| formula | space group | case | theory | remark | result | experimental value |
|---|---|---|---|---|---|---|
| barium cadmium oxide BaCdO₂ | P3₁21 | - | r²SCAN+D3(BJ) | - | volume 19.4 Å³ per atom | BaCdO2 (Pnma): volume = 16.86 Å³/atom (diffraction) |
| AlBN₂ | Pmc2₁ | under an applied pressure of 6 GPa | HSE06+BSE | - | binding energy of the lowest direct exciton 0.405 eV; energy of the lowest bright exciton 5.804 eV; refractive index at 589 nm with excitons 2.193 | - |
| chalcopyrite CuInTe₂(001)/cubic ZnTe(100), coincidence cell 2 | - | - | r²SCAN+rVV10 | not checked against measurements | valence offset (film less substrate) 0.62 eV; conduction offset (film less substrate) -0.67 eV | - |
| IrNiSn₄ intermetallic | P4/mmm | - | SevenNet-0 (machine-learned potential) | - | formation energy -0.27 eV per atom | - |
| β-silicon nitride | - | Si-site Bi, Δμ at the growth limit of lowest defect ΔH_f | r²SCAN with HSE06 band edges | - | formation energy with Fermi level at valence band top (charge +1) 5.07 eV; formation energy with Fermi level at valence band top (charge -1) 8.84 eV; formation energy with Fermi level at valence band top (charge -2) 13.68 eV; formation energy with Fermi level at valence band top (charge -3) 18.92 eV | - |
| lanthanum indium sulfide La₉In₅S₂₁ | R3 | - | r2SCAN | - | mean electron effective mass 2.70 electron masses | - |
| ordered Al₂Se₀.₅S₂.₅ | P1 | - | PBE0 | - | bulk modulus 32 GPa | - |
| orthorhombic nickel germanide | - | [010] axis strained uniaxially by -3% | LDA | - | density of states within about 0.2 eV of the Fermi level 0.329 states/eV per atom | - |